Computed values

AuLiI4 [P21/c, no. 14] by r2SCAN+D4 -> ΔE_f -0.5 eV atom⁻¹
PbRbClF2 [Cmcm, no. 63] by DFT (r2SCAN) -> Rb 4p PDOS per atom integrated over occupied states 6.0, occupied Rb 4p band centre relative to the VBM -8.11 eV, Pb 6s PDOS per atom integrated over occupied states 1.8, occupied Pb 6s band centre relative to the VBM -4.97 eV, Pb 6p PDOS per atom integrated over occupied states 0.8, occupied Pb 6p band centre relative to the VBM -2.65 eV
reidite (ZrSiO4) [I41/a], +0.75% biaxial strain in the (110) plane by CAM-B3LYP -> calculated E_g (direct) 9.475 eV
Ga3MnAc [Pm-3m, no. 221] by SCAN -> calculated band gap 0.0 eV
TaSiSb [P4/nmm] by DFT (r2SCAN) -> modulus of rigidity (G) 104 GPa, Young's modulus of elasticity 252 GPa, Poisson's ratio (μ) 0.21, calculated density 10.1 g cm⁻³, bulk modulus under hydrostatic loading 147 GPa, A_U 0.11
Cr4ZnGeC2 [P-6m2] by DFT (r2SCAN) -> mean Bader effective charge Q_B of Cr 1.06 e, mean Bader effective charge Q_B of Zn -0.43 e, mean Bader effective charge Q_B of Ge -0.62 e, mean Bader effective charge Q_B of C -1.60 e
BaB2F8 [C2/m, no. 12], hole transport by r2SCAN + spin-orbit coupling (remark: The holes are so heavy that they may hop rather than move in bands, which the calculation assumes) -> maximum S²σ/τ at 300 K 6.5 ×10¹⁰ W/(m K² s), maximum S²σ/τ at 600 K 7.8 ×10¹⁰ W/(m K² s), maximum S²σ/τ at 900 K 8.8 ×10¹⁰ W/(m K² s)
AgSrAsO4 [Cmcm, no. 63], Cr_As center, in equilibrium with the competing phases the host would decompose into by r2SCAN with HSE06 band edges -> formation energy in the +1 charge state with the Fermi level at the valence band maximum -0.92 eV, formation energy in the -1 charge state with the Fermi level at the valence band maximum 3.69 eV
VBa2Cl6 [P21/c, no. 14] by r2SCAN+U+rVV10 -> energy above the convex hull 3 meV/atom, calculated density 3.66 g cm⁻³
AgIn26As26I [F-43m] by HSEsol -> calculated band gap 0.1 eV
Li2MgSiTe4 [I-42m, no. 121] by mBJ -> hole effective mass (harmonic mean over directions) 1.128 m_0
CaSr2Se3 [P-3m1, no. 164] by r2SCAN+rVV10 -> energy offset between the first and second valence bands 0.00 eV
WMgO4 [P2/c, no. 13] by GW (G₀W₀@r2SCAN) -> calculated band gap 5.0 eV [measured: band gap = 4.06 eV (wolframite, monoclinic)]
AlZnPt2Ba [I-4m2, no. 119] by DFT (r2SCAN) -> unscreened Drude plasma frequency ħω_p 5.09 eV, minimum Drude plasma frequency over polarization directions 4.63 eV, energy of the lowest plasmon mode 12.05 eV, quasi-static Q_LSPR (−ε_1/ε_2) at 633 nm 0.69, total solar absorptance of an opaque surface 37 %, VLT (10 nm film) 36 %
K7Ba5Cu7O12 [P-1] by r2SCAN+U -> incompressibility 49 GPa
ilmenite-type TlSbO3 by r2SCAN+rVV10 -> pressure derivative of the highest mode frequency 3.8 cm-1/GPa, mode Grüneisen parameter γ of the highest optical phonon 0.15, minimum Grüneisen coefficient of vibrational modes with wavenumbers of at least 50 cm-1 -0.31, B 26 GPa
NiSi2 deposited on Si (111), with segregated Ge by DFT (r2SCAN) -> interfacial energy σ 0.36 J m-2
V2O5 [Pbam] by DFT (r2SCAN) -> incompressibility 36 GPa [measured: V2O5 (Pmmn): bulk modulus = 50 GPa]
Ga2Al2N3As [Cmm2] by DFT (r2SCAN) -> arithmetic mean of the Voigt and Reuss shear moduli 84.03 GPa, Hill Young's modulus E_H 211.8 GPa, Poisson's ratio (Hill) 0.260, Vickers hardness (empirical model) 12.69 GPa, polycrystalline longitudinal elastic wave velocity v_l 7.348 km s⁻¹, transverse elastic wave velocity in the polycrystal 4.182 km s⁻¹
MnSeTe [P3m1, no. 156], free-standing 2D crystal, thickness 1 layer by r2SCAN+rVV10 -> D(E) averaged from about 0.2 eV below to about 0.2 eV above E_F 0.344 states/eV per atom, spin polarization near E_F 75.30 %, highest spin moment of any atom 3.473 μB
HgCd2Te3 [C2, no. 5] by HISS -> calculated widest band gap in the vicinity of the Fermi level 1.573 eV, calculated energy gap between occupied and unoccupied states 1.573 eV
AlAsO4 [I-4], electrons by r2SCAN + spin-orbit coupling -> Seebeck coefficient (1e+18 cm⁻³ doping, 600 K) -509 uV/K, Seebeck coefficient (1e+19 cm⁻³ doping, 600 K) -313 uV/K, Seebeck coefficient (1e+20 cm⁻³ doping, 600 K) -135 uV/K
Al2Se3 [Cc] by hybrid DFT (HSE06) -> calculated smallest direct gap 2.91 eV, calculated E_g (with SOC) 2.88 eV [measured: band gap = 3.1 eV]
Ag7PS6 [P213], (110) surface, ending in AgS2 over 2 Ag by DFT (r2SCAN) -> outward relaxation of surface Ag atoms relative to the slab center -0.69 Å